At the r²SCAN level, C₂Cl₂O₄Pb₂ (C2/m, #12) shows an average on-site IFC (Pb) of 66 N/m, an average on-site IFC (C) of 850 N/m, an average on-site IFC (O) of 405 N/m and an average on-site IFC (Cl) of 37 N/m.
At the r²SCAN+rVV10 level, MoS₂ (P6̄m2, #187) shows an EFG Vzz (Mo) of -7.66 ×10²¹ V/m², a ηQ(Mo) of 0.00, an unsigned quadrupole coupling constant (QCC) of Mo of 4.08 MHz, a position of the highest-frequency peak in the molybdenum NQR spectrum of 1.22 MHz, an EFG Vzz (S) of -5.67 ×10²¹ V/m² and a ηQ(S) of 0.00. In the lab, MoS2 (P63/mmc) shows a field gradient asymmetry of 0.01 (for Mo, by magic-angle-spinning NMR, on a powder) and a quadrupole coupling of 3.61 MHz (for Mo, for ⁹⁵Mo, by magic-angle-spinning NMR, on a powder).
According to r²SCAN, orthorhombic BMn₂ (010) (Fddd, #70) has a γ_surf of 2.59 J/m^2.
According to MS0, Pt₄V (I4/m, #87) has an electronic density of states near the Fermi level (within about 0.2 eV) of 1.160 states/eV per atom.
According to r²SCAN, RbCu2H3 (Cmcm) has an energy above hull (E_hull) of 37 meV per atom, a cohesive energy Ec of 2.68 eV per atom and a ρ_calc of 3.80 g/cm³.
At the r²SCAN level, B20 CoSi (P2₁3, #198) shows a lattice parameter a of 4.383 Å, a ρ_calc of 6.863 g/cm³, a ⟨dNN⟩ of 2.293 Å and a smallest separation between any cobalt atom and another atom of 2.293 Å. When it is measured, a = 4.438 Å (cubic chiral CoSi (B20)) and the density is 6.56 g/cm³ (300 K).
According to r²SCAN, Cu₃Ga₈Sc₃ (Immm, #71) has an interband imaginary permittivity ε″ at 0.5 eV of 55, an interband imaginary permittivity ε″ at 0.75 eV of 38, an interband imaginary permittivity ε″ at 1 eV of 39, an interband imaginary permittivity ε″ at 1.25 eV of 36, an interband imaginary permittivity ε″ at 1.5 eV of 32 and an interband imaginary permittivity ε″ at 2 eV of 30.
According to r²SCAN, Bi₂CuO₆Pt (P2₁/c, #14) (temp. 600 K) has a κ_lat of 2.8 W/m·K, an isotopically pure lattice thermal conductivity of 2.8 W/m·K, a lattice thermal conductivity κL for 100 nm grains of 2.2 W/m·K, a thermal diffusivity of the lattice of 0.94 mm²/s, a ρc_v of 2.99 MJ/(m³ K) and an anharmonic phonon line width in % of frequency (heat-capacity-weighted average) of 5.0.
According to HSE06, RbSr2OsO5 (Immm) has a computed minimum direct energy gap of 2.66 eV.
At the PBEsol level, Pt5Cu7 (Cm) (-3% biaxial strain in the (001) plane) shows an atomic volume of 12.8 Å^3/atom.
According to r²SCAN, Mg₃Pt₄Sc₂ (C2/m, #12) has a plasma energy of 4.13 eV, a square root of the mean-square Fermi velocity of 6.01 ×10⁵ m/s, an interconnect figure of merit ρλ of 18.9 ×10⁻¹⁶ Ω m², a minimum unscreened plasma frequency of 3.15 eV, a largest principal value of ωp of 5.24 eV and a ρλ product along the best axis of 12.9 ×10⁻¹⁶ Ω m².
According to PBEsol, beta-Ga2O3 (C2/m) (-4.5% biaxial strain in the (001) plane) has a wavenumber of the lowest-lying optical phonon at the Brillouin zone centre (negative if imaginary) of 98.73 cm-1, a lattice thermal conductivity at room temperature, averaged over x, y and z of 17.80 W/m·K and a mean κ_lat of the monoisotopic crystal at room temperature of 18.01 W/m·K. When unstrained Ga2O3 (β, C2/m) is measured, the thermal conductivity is 21 W/(m K).
At the SOGGA level, a (110) film of CaYS2 (about 11 Å thick ({100} on the underlying cubic axes), with Ba for the outermost Ca) shows an electronic density of states near the Fermi level (within about 0.2 eV) of 0.553 states/eV per atom.
According to r²SCAN with HSE06 band edges, O on N's site in MgCN2 (P63/mmc) (in the growth that favours it most) has a defect formation energy of the +1 charge state for EF at the valence band edge of 0.61 eV, a defect formation energy of the 0 charge state for EF at the valence band edge of 3.64 eV and a defect formation energy of the -1 charge state for EF at the valence band edge of 7.00 eV.
At the r²SCAN level, AsLa₂PPd₆ (Pmmn, #59) shows a real part of the dielectric constant at a wavelength of 633 nm of -0.32 and an imaginary relative permittivity (2nk) at 633 nm of 15.
According to r²SCAN, Gd_Zr in a-Zr₀.₃₃₃₃O₀.₆₆₆₇ (site average, Fermi energy at the valence band edge, μ_Gd from hcp Gd, μ_Zr from ω-Zr) (remark: the same calculation in HSE06 failed its lab check; a learned potential made the glass) has a defect formation energy (q = 0) of 2.83 eV and a defect formation energy (q = -1) of 3.16 eV.